Experimental results

Task: give the experimental result for CePdGa3 (Cmcm, Z = 4, single crystal, single-crystal X-ray diffraction).
Answer: conventional cell volume 387 Å³

Task: give the experimental result for YBa3B9O18 (P63/m, Z = 2).
Answer: conventional cell volume 757 Å³

Q: What conventional cell volume has been measured for Cd(OH)2 (CdI2 type, P-3m1, 5 atoms per cell)?
A: 49 Å³.

Q: What conventional cell volume has been measured for Al2Ce (C15 Cu2Mg type, Fd-3m, 24 atoms per cell)?
A: 524 Å³.

Q: What conventional cell volume has been measured for NiH10C4S2N8 (C2/c, Z = 4, 295 K, diffraction)?
A: 991 Å³.

Task: give the experimental result for C11H8O4 (P-1, 46 atoms per cell, 173 K, diffraction).
Answer: conventional cell volume 460 Å³

Task: give the experimental result for LuMo6S8 (rhombohedral, R-3, 45 atoms per cell, hexagonal axes).
Answer: conventional cell volume 796 Å³

Q: What conventional cell volume has been measured for ErCu2Si2 (ThCr2Si2 type, I4/mmm, 10 atoms per cell, powder, 300 K, X-ray diffraction)?
A: 155 Å³.

Task: give the experimental result for SmCo2Ge2 (I4/mmm, Z = 2, single crystal, 295 K, single-crystal X-ray diffraction).
Answer: conventional cell volume 163 Å³

Q: What conventional cell volume has been measured for CuSeO3 (Pnma, Z = 4, 295 K, powder XRD)?
A: 231 Å³.

Q: What conventional cell volume has been measured for Mg3As2 (hexagonal high-temperature modification, P-3m1, 5 atoms per cell)?
A: 106 Å³.

Q: What conventional cell volume has been measured for NaBrO3 (P213, Z = 4, gamma-irradiated to 10.01 Mrad, X-ray symmetric focusing camera)?
A: 302 Å³.

Q: What conventional cell volume has been measured for CoSb2O6 (trirutile, P42/mnm, 18 atoms per cell)?
A: 201 Å³.

Task: give the experimental result for InAs (zincblende, F-43m, Z = 4, 298 K).
Answer: conventional cell volume 221 Å³

Q: What conventional cell volume has been measured for TiS (P63/mmc, 4 atoms per cell, diffraction)?
A: 60 Å³.

Q: What conventional cell volume has been measured for C4H2NO (P21/c, Z = 4, 173 K, diffraction)?
A: 327 Å³.

Q: What conventional cell volume has been measured for NpRh3 (Pm-3m, Z = 1, diffraction)?
A: 66 Å³.

Task: give the experimental result for GaCuS2 (I-42d, 16 atoms per cell).
Answer: conventional cell volume 301 Å³

Q: What conventional cell volume has been measured for TaC (NaCl type (B1), Fm-3m, Z = 4)?
A: 88 Å³.

Q: What conventional cell volume has been measured for KCuO (I-4m2, Z = 8, diffraction)?
A: 476 Å³.

Q: What conventional cell volume has been measured for Cs2U7 (Pbam, Z = 2, diffraction)?
A: 1010 Å³.

Q: What conventional cell volume has been measured for LiH (rock-salt, Fm-3m, 8 atoms per cell, single crystal, 298 K, deuteride, 6LiD isotopic composition, x-ray diffraction)?
A: 67 Å³.

Task: give the experimental result for AlH12C4N (P21/c, Z = 4, 293 K, diffraction).
Answer: conventional cell volume 699 Å³

Task: give the experimental result for FeBe2 (MgZn2 type, P63/mmc, 12 atoms per cell).
Answer: conventional cell volume 105 Å³